Computed values

When 9R-zinc sulphide is calculated with DFT (PBEsol), the volume is 19.2 Å³ per atom. As measured, ZnS (4-layer polytype, P63mc) has a volume of 19.81 Å³/atom (diffraction).
When AsSBr in P21/c is calculated with r2SCAN+rVV10, the volume is 26.0 Å³ per atom.
We ran DFT (r2SCAN) on Sc3Pd2Zn in P4/mmm and found that its volume is 18.0 Å³ per atom.
We ran DFT (r2SCAN) on CsCaFe4P4 in P4/mmm and found that its volume is 18.4 Å³ per atom.
When YPt4Al3 in R-3m is calculated with DFT (r2SCAN), the volume is 16.8 Å³ per atom.
We ran r2SCAN+U on HfVO4 in C2/m and found that its volume is 13.0 Å³ per atom.
When Ta3TiW2Pt2 in I4mm is calculated with DFT-LDA, the volume is 15.9 Å³ per atom.
When AlGaNP in P1 (+1.5% uniaxial strain along [100]) is calculated with DFT (PBEsol), the volume is 15.3 Å³ per atom.